Computed values

tetragonal LuCoGa5 [P4/mmm] was studied in PBEsol with the coupling to phonons, where its Sommerfeld coefficient γ equals 5.44 mJ/(mol K²). In experiments on LuCoGa5 (P4/mmm), the Sommerfeld coefficient is 5.999 mJ/(mol K²) (roughly, on a single crystal). hexagonal Ti3GeC2 [P6_3/mmc] was studied in PBEsol with the coupling to phonons, where its Sommerfeld coefficient γ equals 5.82 mJ/(mol K²). Experiment gives it a Sommerfeld coefficient of 6.42 mJ/(mol K²) (MAX phase, low-temperature heat capacity). Within PBEsol with the coupling to phonons, rock-salt columbium carbide is found to have a Sommerfeld coefficient γ of 3.02 mJ/(mol K²). Measurements on NbC (Fm-3m) find a Sommerfeld coefficient of 2.84 mJ/(mol K²) (nearly stoichiometric, composition closest to 1:1). ThCr2Si2-type YIr2Si2 was studied in PBEsol with the coupling to phonons, where its Sommerfeld coefficient γ equals 6.41 mJ/(mol K²). In experiments on YIr2Si2 (P4/nmm), the Sommerfeld coefficient is 8 mJ/(mol K²) (from the heat capacity, on a polycrystal). LaMg2 [P63/mmc] was studied in PBEsol with the coupling to phonons, where its Sommerfeld coefficient γ equals 18.88 mJ/(mol K²). Experiment gives LaMg2 (Fd-3m) a Sommerfeld coefficient of 12.69 mJ/(mol K²). tetragonal SrSnP [P4/nmm] was studied in PBEsol with the coupling to phonons, where its Sommerfeld coefficient γ equals 2.93 mJ/(mol K²). In experiments on it, the Sommerfeld coefficient is 2.769 mJ/(mol K²) (by heat capacity, on a single crystal). Within PBEsol with the coupling to phonons, delta′-niobium(III) nitride is found to have a Sommerfeld coefficient γ of 1.11 mJ/(mol K²). Experiment gives NbN (phase not stated) a Sommerfeld coefficient of 2.6 mJ/(mol K²) (low-temperature specific heat). Within PBEsol with the coupling to phonons, rock-salt hafnium(IV) carbide is found to have a Sommerfeld coefficient γ of 0.80 mJ/(mol K²). Experimentally, it has a Sommerfeld coefficient of 0.75 mJ/(mol K²) (nearly stoichiometric, composition closest to 1:1). Within PBEsol with the coupling to phonons, tetragonal tungsten hemiboride [I4/m] is found to have a Sommerfeld coefficient γ of 6.72 mJ/(mol K²). Measurements on W2B (I4/mcm) find a Sommerfeld coefficient of 5.19 mJ/(mol K²). Within PBEsol with the coupling to phonons, CaPd2P2 [I4/mmm] is found to have a Sommerfeld coefficient γ of 5.95 mJ/(mol K²). As measured, CaPd2P2 (I4/mmm) has a Sommerfeld coefficient of 6.2 mJ/(mol K²) (by low-temperature heat capacity, on a single crystal). Within PBEsol with the coupling to phonons, Ti2CS MAX phase is found to have a Sommerfeld coefficient γ of 2.39 mJ/(mol K²). Experimentally, it has a Sommerfeld coefficient of 3.8 mJ/(mol K²) (MAX phase, low-temperature heat capacity). cubic ZrNb3 [Fm-3m] was studied in PBEsol with the coupling to phonons, where its Sommerfeld coefficient γ equals 60.13 mJ/(mol K²). In the lab, Nb0.75Zr0.25 (alloy, bcc, Im-3m) shows a Sommerfeld coefficient of 8.9 mJ/(mol K²).